Crystal; Symmetry; Case; measured; Functional; Calculated Eg [eV]
MgAg2SiS4; I-42m; 2 GPa; -; RS-DDH+SOC; 2.99
Pt3Cu2; R-3m; 16 GPa; -; AM05; 0.00
Mg4Pd3Cu; R-3m; -; -; HSE06; 0.00
AlTh2ON3; I4mm; -; -; HSE06; 1.43
Rb2NaP; P6_3/mmc; -; -; HSE06; 0.90
BaAu2SiSe4; I222; -; -; HSE06; 1.65
Na2TlAgF6; R3; -; -; r2SCAN; 1.31
Ni5Pt2; C2/m; -; -; HSE06; 0.00
MnTe; P4/nmm; -; MnTe (P63/mmc): band gap 1.3 eV (roughly, an indirect gap, at liquid-helium temperature, on a bulk sample); HSE06; 2.12
Ag2ZnIn2S5; Cm; -; -; r2SCAN; 0.61
CuMnAsO6; P-31c; -; -; r2SCAN+U; 0.00
Co6AlGa; P4/mmm; +1.5% biaxial strain in the (110) plane; -; r2SCAN; 0.00
ZnHg2SSe2; P3m1; 6 GPa; -; HSE06; 0.00
CsRb5BaSi8O20; Pm; -; -; HSE06; 5.78
TlMn3S6; P-3m1; -; -; HSE06; 0.00
HfSnGe2O8; C2/m; -; -; SOGGA11-X; 5.91